Computed values

hR3-CaSi₂ by DFT-r2SCAN (remark: doubtful) → intrinsic resistivity at 300 K 42.8 micro-ohm cm; vs lab value: resistivity = 33.2 μΩ cm (3-layer polytype, polycrystal, 273 K)
tetragonal ZnGeAs₂ (space group P4̄m2) by DFT-r2SCAN → density ρ 5.31 g/cm³, cohesive energy (E_coh) 2.97 eV per atom, density of states at the Fermi level 0.02 per eV per atom; vs lab value: ZnGeAs2 (chalcopyrite, I-42d): density = 5.32 g/cm³